Computed values

Experimentally, In0.5Al0.5P (zincblende random alloy, F-43m) has a smallest direct gap of 2.6 eV (film, low-temperature optical absorption). HSEsol predicts that InAlP2 (#26) has a calculated direct band gap of 2.42 eV, a crystal density of 3.76 g/cm³ and an energy above the convex hull of competing phases of 10 meV per atom. DFT (r2SCAN) gives Cr3VSe2S4 (#44) a calculated direct band gap of 0.24 eV. r2SCAN+U gives potassium hypomanganate (K3MnO4) (#121) a calculated direct band gap of 2.45 eV. hybrid DFT (HSE06) predicts that Tl4CaO3 (#166) has a calculated direct band gap of 1.38 eV, a crystal density of 8.65 g/cm³ and an energy above the convex hull of competing phases of 2 meV per atom. r2SCAN+rVV10 gives NaLi3I4 (#166) a calculated direct band gap of 4.90 eV. hybrid DFT (HSE06) predicts that Mg2BN2H (C2/m) has a calculated direct band gap of 4.35 eV. DFT (r2SCAN) gives TlPdF3 (Pm-3m) a calculated direct band gap of 1.93 eV. hybrid DFT (HSE06) gives Na2C2O5 (#44) a calculated direct band gap of 6.96 eV, a crystal density of 2.17 g/cm³ and an energy above the convex hull of competing phases of 7 meV per atom. hybrid DFT (HSE06) predicts that alpha-Pb2BiVO6 has a calculated direct band gap of 3.79 eV. hybrid DFT (HSE06) gives Sr2IrTaO6 (#87) a calculated direct band gap of 3.01 eV. hybrid DFT (HSE06) predicts that K2VO(O2)2F (Pnma) has a calculated direct band gap of 4.47 eV. HSEsol predicts that KNdS2 (R-3m) (remark: 4f levels left out) has a calculated direct band gap of 3.56 eV. DFT (r2SCAN) gives RbAg2PO4 (I-42m) a calculated direct band gap of 2.33 eV. Experimentally, K2SiF6 (Fm-3m) has an optical gap of 9.6 eV (powder, 7.3 K, exciton peak in synchrotron VUV luminescence excitation spectrum). hybrid DFT (HSE06) gives K2SiF6 (P-3m1) a calculated direct band gap of 10.04 eV. hybrid DFT (HSE06) predicts that Na3OCl (#221) has a calculated direct band gap of 3.54 eV, a crystal density of 2.22 g/cm³ and an energy above the convex hull of competing phases of -4 meV per atom. In experiments on BeAl2O4 (Pnma), the band gap is 9.0 eV (chrysoberyl, single crystal). hybrid DFT (HSE06) gives beryllium aluminate (BeAl2O4) (#62) a calculated direct band gap of 8.33 eV.